First-principles data

BiSbF8 [P2_1/m]
functional: r2SCAN+rVV10
bismuth electric field gradient (Vzz): 31.7 ×10²¹ V/m²
quadrupole asymmetry parameter for bismuth: 0.27
modulus of the bismuth nuclear quadrupole coupling e²Qq/h: 323 MHz
frequency of the uppermost Bi NQR line: 53.5 MHz
antimony electric field gradient (Vzz): 3.88 ×10²¹ V/m²
quadrupole asymmetry parameter for antimony: 0.32

Nb2CoGa3 [P63/mmc]
functional: r2SCAN
formation energy: -0.39 eV atom⁻¹

SrCaAu2Zn2 (11-20) [P-3m1], film thickness 9.0 Å
functional: LDA
remark: doubtful: it includes the strain energy of another functional's geometry
surface energy: 1.19 J/m²

brannerite-type ZnV2O6 [C2/m]
functional: r2SCAN
bulk modulus K: 60 GPa
measured: bulk modulus 129 GPa (monoclinic ambient phase, 300 K, high-pressure synchrotron powder XRD)

CrSn2O6 [P-421m]
functional: r2SCAN+U+rVV10
density: 6.38 g cm⁻³
ΔE vs. competing phases: 36 meV atom⁻¹
total density of states (TDOS) at EF: 0.04 per eV per atom

Na8SnSi6O18 [R-3m], conduction electrons
functional: r2SCAN + SOC
thermopower at 600 K for a doping level of 1e+18 cm⁻³: -494 μV K⁻¹
thermopower at 600 K for a doping level of 1e+19 cm⁻³: -298 μV K⁻¹
thermopower at 600 K for a doping level of 1e+20 cm⁻³: -124 μV K⁻¹

zircon (ZrSiO4), F–N complex (F_O–N_O)
functional: HSE06
binding energy (positive means attraction) for EF = Ev + Eg/2: 0.61 eV
binding energy (positive means attraction) for neutral defects: 3.91 eV

Ni7GaAs2 [I4/mmm], -1% equibiaxial strain in (001)
functional: r2SCAN
near-Fermi-level density of states (DOS, window half-width ≈ 0.2 eV): 0.417 states/eV per atom
E_strain: 1.456 meV atom⁻¹
average in-plane stress (σxx + σyy)/2 (tensile > 0): -1.813 GPa

Ba6Ca2RuIr3O18 [Cm], Ir-193 Moessbauer spectrometry
functional: r2SCAN
mean isomer shift δ with respect to metallic iridium: 0.13 mm/s

HgZn4Se5 [R3m]
functional: r2SCAN+rVV10
bulk modulus K: 64 GPa

SrCaS2 [R-3m], holes in the valence band
functional: r2SCAN + SOC
maximum power factor per unit relaxation time (PF/τ) at room temperature: 9.8 ×10¹⁰ W/(m K² s)
maximum power factor per unit relaxation time (PF/τ) at 600 K: 32 ×10¹⁰ W/(m K² s)
maximum power factor per unit relaxation time (PF/τ) at 900 K: 57 ×10¹⁰ W/(m K² s)

chalcopyrite BeSiAs2 [I-42d], (101) surface, ending in half a plane of As over Be, from the bulk band edges
functional: HSE06
surface IP: 5.08 eV

Na3Y2(BO3)3 [Amm2]
functional: HSE06
computed direct band gap: 5.65 eV
computed band gap with SOC: 5.65 eV

Sc2PtAl3 [P63/mmc]
functional: r2SCAN
modulus of rigidity: 84.4 GPa
Young modulus: 205 GPa
Poisson's ratio: 0.22
density: 5.86 g cm⁻³
hydrostatic bulk modulus: 121 GPa
universal anisotropy factor AU: 0.03

BiSbO3 [Pnnm]
functional: r2SCAN+rVV10
minimum antimony–oxygen bond distance d_min: 1.93 Å
minimum bismuth–oxygen bond distance d_min: 2.08 Å

Zr6C4As [Cmcm]
functional: r2SCAN
minimum zirconium–carbon bond distance d_min: 2.24 Å
minimum zirconium–arsenic bond distance d_min: 2.68 Å